First-principles data

r²SCAN gives YAg2GaS4 (yttrium silver gallium sulfide) (P1, triclinic) a bulk/shear modulus ratio of 2.86, a speed of longitudinal sound waves of 3.90 km s⁻¹, a speed of sound (transverse waves) of 1.91 km s⁻¹, a Debye velocity of 2.14 km s⁻¹, a Debye temperature of 226 K and a theoretical minimum κL of 0.54 W/(m·K).

r²SCAN+rVV10 shifted to the HSE06 gap predicts that Rb3LaPu2S6 (rubidium lanthanum plutonium sulfide) (C2/m, monoclinic) has a n (λ = 589 nm, E nearly ⊥ ab) of 2.05, a refractive index n at 5° from [100] (λ = 589 nm) of 2.27 and an index of refraction along b at a wavelength of 589 nm of 2.29.

r²SCAN predicts that MnFe6Co5 (Cmmm) has a site-resolved magnetic moment (Mn) of 3.08 μ_B.

r²SCAN predicts that intermetallic CaScMg6 (P4/mmm, tetragonal) has a zz component of the Ca electric-field-gradient tensor in its principal axis system of 0.51 ×10²¹ V/m², a Ca-site field-gradient asymmetry parameter of 0.00, an absolute value of the nuclear quadrupole coupling constant of calcium of 0.501 MHz, a highest Ca NQR frequency of 0.107 MHz, a zz component of the Sc electric-field-gradient tensor in its principal axis system of -0.45 ×10²¹ V/m² and a Sc-site field-gradient asymmetry parameter of 0.00.

r²SCAN+rVV10 predicts that NaAlBr4 (Pnma) has an E above hull of 0.0 meV per atom, a cohesive energy of 3.27 eV per atom and a crystal density of 3.31 g/cc.

GGA-PBEsol predicts that ScNbO4 (scandium niobate) (I41/a, tetragonal) has a mean clamped-ion dielectric constant of 5.726, a long-wavelength index of refraction (isotropic average) of 2.393 and a signed birefringence (nε − nω) of -0.134.

DD-r²SCANH with spin-orbit coupling predicts that KYCd2Te4 (P-3m1) has a DD-r²SCANH Eg(min. direct) − Eg(fundamental) of 0.03 eV.

PBEsol+DMFT gives a neutral vacancy on the platinum sublattice (v_Pt) (site 1 of 4) in intermetallic V2Pt9Au (P4/mmm, tetragonal) (24-atom cell) a largest persistent d-electron local moment in the paramagnet of 0.607 μ_B and a largest unscreened (instantaneous) d-shell local moment of 1.940 μ_B.

r²SCAN on a learned potential's paths predicts that vacancy-mediated zinc self-diffusion in Zn3BeS4 (zinc beryllium sulfide) (I-42m, tetragonal) (ion charge: 2, path: the easiest) has a diffusion barrier of 1.11 eV.

r²SCAN predicts that intermetallic Co4AuGa5 (P4/mmm, tetragonal) has a formation energy per atom of -0.13 eV per atom.

r²SCAN gives CdBeSi2As4 (I-4, tetragonal) a single-axis rms displacement u_rms (Be, 0 K) of 0.071 Å, a single-axis rms displacement u_rms (Cd, 0 K) of 0.042 Å, a single-axis rms displacement u_rms (Si, 0 K) of 0.048 Å and a single-axis rms displacement u_rms (As, 0 K) of 0.040 Å.

r²SCAN+D4 gives delta-molybdenum mononitride (P63mc, hexagonal) an incompressibility of 366 GPa. Experiment gives it a bulk modulus of 345 GPa (powder, synchrotron X-ray diffraction in a diamond anvil cell).

HSE06+SOC predicts that holes in γ-P3N5 (Imm2) has an absolute Seebeck coefficient S(T = 900 K) at doping level N = 1e+18 cm⁻³ of 767 μV K⁻¹, an absolute Seebeck coefficient S(T = 900 K) at doping level N = 1e+19 cm⁻³ of 569 μV K⁻¹, an absolute Seebeck coefficient S(T = 900 K) at doping level N = 1e+20 cm⁻³ of 371 μV K⁻¹ and an absolute Seebeck coefficient S(T = 900 K) at doping level N = 1e+21 cm⁻³ of 178 μV K⁻¹.

r²SCAN predicts that MnCN2 (manganese carbodiimide) (R-3m, rhombohedral) has a largest phonon frequency in the Brillouin zone of 2207 cm^-1, a highest zone-centre LO frequency of 2207 cm^-1, a DOS-weighted average phonon frequency ωav of 537 cm^-1, a ΘD from the first moment of the phonon DOS of 1031 K, a widest phononic band gap of 711 cm^-1 and a zero-point energy of 99.9 meV per atom.

GGA-PBEsol predicts that InLuTeSe (Cm, monoclinic) has a conduction-band effective mass of 0.45 m_0.

r²SCAN gives intermetallic CaMg2Zn10 (Fmmm, orthorhombic) a mean atomic volume of 16.6 Å3/atom.